Calculated properties

## LiPbPO4 (Pna21, orthorhombic)
DFT (r2SCAN) results
E_hull: 0.0 meV/atom
cohesive energy Ec: 5.01 eV atom⁻¹
crystallographic density Dx: 5.57 g/cm^3
formation energy per atom including spin-orbit coupling: -2.223 eV atom⁻¹

## TiTaN2 (P4/mmm, tetragonal), neutral Ti monovacancy, Ti-rich
DFT (r2SCAN) results
remark: Another defect let the crystal relax to a form that is 3 meV per atom lower, so the crystal may be unstable, though in a metal so small a gain may come from the sampling of k-points
E_form: 1.27 eV

## Cu2Zn3(SO4)2(OH)6·4H2O (P-1, triclinic)
r2SCAN+U results
Weiss temperature θW: -1.5 K

## Ba2CdS3 (Pnma, orthorhombic)
BLYP results
mean atomic volume: 30.4 Å^3/atom
expt.: volume 27.77 Å³/atom (diffraction)

## HfRu2Ga (P4/mmm, tetragonal)
PBEsol+SOC results
calculated VBM–CBM gap: 0.00 eV

## NdTeF (P4/nmm, tetragonal), at 300 K
DFT (r2SCAN) results
upper cut-off frequency enclosing 50% of the integrated spectral thermal conductivity κ(ω): 62 cm^-1
upper cut-off frequency enclosing 90% of the integrated spectral thermal conductivity κ(ω): 130 cm^-1

## Li2MgCoF6 (R3, rhombohedral)
DFT (PBEsol) results
magnetization M: 0.30 μB/atom

## cubic CdSe(110) with a NiAl(110) overlayer
r2SCAN+rVV10 results
remark: this method failed a lab check: work of separation
work of separation: 1.03 J/m^2

## SrPtCd4 (P-6m2, hexagonal)
DFT (r2SCAN) results
crystallographic density Dx: 8.71 g/cm^3
energy relative to competing phases: 53 meV/atom
cohesive energy Ec: 2.34 eV atom⁻¹
density of states at the Fermi energy: 0.49 per eV per atom

## BaPt2Zn3 (P6/mmm, hexagonal)
DFT-LDA results
density of electronic states g(E) within roughly 0.2 eV on either side of the Fermi level: 0.361 states/eV per atom

## KCuZrS3 (Cmcm), Cu on Zr's site
r2SCAN with HSE06 band edges results
number of unpaired electrons in the -1 charge state: 0.00
number of unpaired electrons in the -2 charge state: 1
number of unpaired electrons in the -3 charge state: 0.00

## La2SeS2 (Pnma, orthorhombic)
DFT (r2SCAN) results
calculated min. direct gap: 1.14 eV